Ag₂HgGeS₂Te₂ (C2, monoclinic) was studied in r2SCAN meta-GGA, where its density equals 6.103 g/cm³ and its mean distance to the nearest neighbour equals 2.480 Å.
Within GGA-PBEsol, Mg2Zn3Se4Te (R3m) is found to have a hole mass (harmonic mean over directions) of 0.402 m_e, a shear modulus (Hill average) of 18.16 GPa, a Young's modulus (Hill average) of 48.88 GPa, an elastic constant C11 of 84.09 GPa and an elastic constant C12 of 37.50 GPa.
Within r2SCAN+rVV10, RbSrVSe₄ (P2₁/m, monoclinic) is found to have a mean electron mass of 1.80 electron masses.
Within r2SCAN meta-GGA, Al₄SnO₇ (Pmn2₁, orthorhombic) (remark: signs depend on the cell's orientation) is found to have a piezoelectric stress coefficient (e15) of -0.13 C/m², a piezoelectric stress coefficient (e24) of -0.16 C/m², a piezoelectric stress coefficient (e31) of -0.19 C/m², a piezoelectric stress coefficient (e32) of -0.22 C/m² and a piezoelectric stress coefficient (e33) of -1.02 C/m².
SnSe (010) (Cmcm) covered by tetragonal Ti₅Si₄ (001) was studied in r2SCAN+rVV10 (remark: this method failed a lab check: work of separation), where its work of separation equals 1.48 J/m².
N on P's site in Ba2In5P5 (Pnma) (site 4c at 0.38 0.25 0.51, in the growth that favours it most) was studied in r2SCAN+rVV10 with HSE06 band edges, where its formation energy with Fermi level in mid gap equals 1.83 eV.
CuCoRhF₆ (Pc, monoclinic) was studied in r2SCAN+U, where its net moment equals 0.00 μB per atom.
Within r2SCAN meta-GGA, Na₂Bi₄O₇ (C2/c, monoclinic) is found to have an energy of formation of -1.40 eV per atom.
Within r2SCAN+rVV10, cubic SrTiO₃ (110) covered by α-W (110) (remark: this method failed a lab check: work of separation) is found to have a work of separation of 2.00 J/m².
Within HSE06 hybrid DFT, B2 NiMn (remark: without LO-TO splitting) is found to have a top optical phonon of 256 cm⁻¹.
LaAuAl (Pnma) was studied in r2SCAN meta-GGA, where its interband ε2 (3 eV) equals 10 and its interband ε2 (5 eV) equals 8.0.
Y₂Rh₂CuSi₃ (Amm2, orthorhombic) was studied in r2SCAN meta-GGA, where its shear modulus equals 86.9 GPa, its Young's modulus equals 216 GPa, its Poisson ratio equals 0.24, its density equals 6.44 g/cm³, its hydrostatic bulk modulus equals 140 GPa and its universal anisotropy index equals 0.11.
Within HSE06 hybrid DFT, Be₂Sn₂PAs₃ (C2, monoclinic) (+1.5% isotropic strain within the (001) plane) is found to have a longest distance from Be to its first shell of neighbours of 2.302 Å and a strain normal to the (001) plane of -0.924 %.
Within r2SCAN+rVV10, Rb₅SbS₄Br₂ (Amm2, orthorhombic) is found to have a nearest neighbours (Sb–S) of 2.34 Å, a nearest neighbours (Rb–S) of 3.24 Å and a nearest neighbours (Rb–Br) of 3.35 Å.
Ni2Fe3V(PO4)6 (R3) was studied in r2SCAN+U, where its magnetisation equals 0.027 T.
Y3GeS2 (Immm) was studied in r2SCAN meta-GGA, where its reflectance (450 nm) equals 30 %, its reflectance (550 nm) equals 31 %, its reflectance (633 nm) equals 30 % and its reflectance (650 nm) equals 30 %.
Within r2SCAN+rVV10 with HSE06 band edges, Sb on Sn's site in Mg2SnSiAs4 (I-4) is found to have a unpaired electrons (charge +1) of 0.00, a unpaired electrons (charge 0) of 1 and a unpaired electrons (charge -1) of 0.00.
Rb2VAs2 (Ibam) was studied in r2SCAN+rVV10, where its nearest neighbours (V–As) equals 2.41 Å and its nearest neighbours (Rb–As) equals 3.47 Å.
Within r2SCAN+U, NiCr₂O₄ (Imma, orthorhombic) is found to have a shear modulus of 65 GPa and a Young's modulus of 174 GPa.
a BaSnO₃/LaInO₃ heterostructure on a (001) LaInO₃ substrate was studied in a dielectric-dependent hybrid + SOC, where its hole barrier from the first layer into the second equals -0.551 eV, its theoretical first layer's gap equals 3.041 eV and its theoretical second layer's gap equals 4.780 eV.
Mn2Cr3O12 (P21/c) was studied in r2SCAN+U, where its hole mass (at 8° from [10−1]) equals 14 m_e.
YCoGe (P4/nmm, tetragonal) was studied in r2SCAN + SOC, where its orbital moments (spins along [1 −1 0], Co) equals 0.059 μB.
delafossite CuAlO2 (R-3m) was studied in RPBE (remark: of the electrons alone, at long wavelengths), where its refractive index equals 2.35 and its birefringence equals 0.296.
Within r2SCAN and r2SCAN+rVV10, 4H-SnS2 (P63mc) is found to have a largest Pockels coefficient of 1.30 pm/V, a largest n3r of 19.9 pm/V and a largest n3r over the permittivity along the field of 2.60 pm/V.
wurtzite-stannite Ag₂HgSnSe₄ (+2% uniaxial strain parallel to [010]) was studied in revTPSS, where its theoretical band gap equals 0.00 eV.
Experiment gives KCl (Fm-3m) a volume of 31.08 Å³/atom (298 K, diffraction). Within r2SCAN meta-GGA, KCl (Cmcm, orthorhombic) is found to have a volume of 38.6 Å³ per atom.
Within r2SCAN meta-GGA, KAu₃Sn₃ (Pmmn, orthorhombic) is found to have an electrons per atom (filled shells, K 3p) of 6.0, a band centre from the Fermi level (filled shells, K 3p) of -14.83 eV, an electrons per atom (filled shells, Au 5d) of 9.7, a band centre from the Fermi level (filled shells, Au 5d) of -4.88 eV, an electrons per atom (filled shells, Sn 5s) of 1.7 and a band centre from the Fermi level (filled shells, Sn 5s) of -7.17 eV.
Within r2SCAN+rVV10, CmTeCl (P4/nmm) (remark: without LO-TO splitting) is found to have a top optical phonon of 264 cm⁻¹.
Within r2SCAN meta-GGA, Ag₃Mg₂RuO₆ (C2/m, monoclinic) is found to have a mean electron mass of 2.20 electron masses.
La₂Pd₃CuSn₄ (P4̄m2, tetragonal) was studied in r2SCAN meta-GGA, where its electrons per atom (filled shells, La 5d) equals 2.1, its band centre from the Fermi level (filled shells, La 5d) equals -2.14 eV, its electrons per atom (filled shells, La 4f) equals 0.2, its band centre from the Fermi level (filled shells, La 4f) equals -1.62 eV, its electrons per atom (filled shells, Pd 4d) equals 9.3 and its band centre from the Fermi level (filled shells, Pd 4d) equals -3.43 eV.
Mg₄VPd₁₅ (P4/mmm, tetragonal) was studied in r2SCAN meta-GGA, where its mean Bader charge (Mg) equals 1.62 e, its mean Bader charge (V) equals 1.30 e and its mean Bader charge (Pd) equals -0.52 e.
Y8GaP3Se4 (R-3m) was studied in r2SCAN meta-GGA, where its band centre from the Fermi level (filled shells, P 3p) equals -3.23 eV, its electrons per atom (filled shells, Se 4p) equals 4.7 and its band centre from the Fermi level (filled shells, Se 4p) equals -4.59 eV.